Computed values

Task: estimate the r2SCAN+rVV10 result for hexagonal MoSe2 (P-6m2).
Answer: electron effective mass m* 0.68 m_0
Measurements on MoSe2 (1H monolayer, P63/mmc) find an electron mass of 0.8 m_e (monolayer, temperature dependence of Shubnikov-de Haas oscillation amplitude).

Q: What does r²SCAN give for orthorhombic Rb2W2O7 (Pbam)?
A: The electron effective mass m* is 1.40 m_0.

Task: estimate the HSE result for monoclinic Ba2Sc2O5 (C2/m).
Answer: electron effective mass m* 0.95 m_0

Q: What does r2SCAN+U give for orthorhombic CrNbO4 (Pbcn)?
A: The electron effective mass m* is 3.20 m_0.

Task: estimate the r²SCAN result for cubic K4Np3MoO12 (Im-3m).
Answer: electron effective mass m* 2.30 m_0

Q: What does r²SCAN give for rhombohedral Li4Tm3YSe8 (R-3m)?
A: The electron effective mass m* is 0.48 m_0.

Q: What does r2SCAN+rVV10 give for Tl6MgBr8 (Fm-3m)?
A: The electron effective mass m* is 0.32 m_0.

Q: What does r²SCAN give for Sc6TcO12 (R-3)?
A: The electron effective mass m* is 7.40 m_0.

Q: What does r2SCAN+rVV10 give for CsMgScI6 (P312)?
A: The electron effective mass m* is 8.10 m_0.

Task: estimate the r²SCAN result for Al3GaP4S12Se4 (P1) (+1% biaxial strain in the (001) plane, other dimensions held).
Answer: electron effective mass m* 0.91 m_0

Task: estimate the r2SCAN+rVV10 result for C8H10O8 (P21/c).
Answer: electron effective mass m* 4.30 m_0

Task: estimate the r²SCAN result for orthorhombic FeGeOS (Pca21).
Answer: electron effective mass m* 11.00 m_0

Task: estimate the r²SCAN result for Yb(BH4)2 (P42/m).
Answer: electron effective mass m* 0.67 m_0

Q: What does optB88-vdW give for β-cristobalite SiO2 (I-42d) (+1.2% biaxial strain in the (100) plane)?
A: The electron effective mass m* is 0.58 m_0.
As measured, SiO2 (amorphous) has an electron mass of 0.5 m_e (film, tunnelling effective mass, thermally grown thin oxide, Fowler-Nordheim tunnelling).

Q: What does mTASK give for rhombohedral Al5N2P3 (R3m)?
A: The electron effective mass m* is 0.27 m_0.

Task: estimate the SG4 result for alpha-SnSe (Pnma) (+6.75% shear strain between [100] and [001]).
Answer: electron effective mass m* 0.19 m_0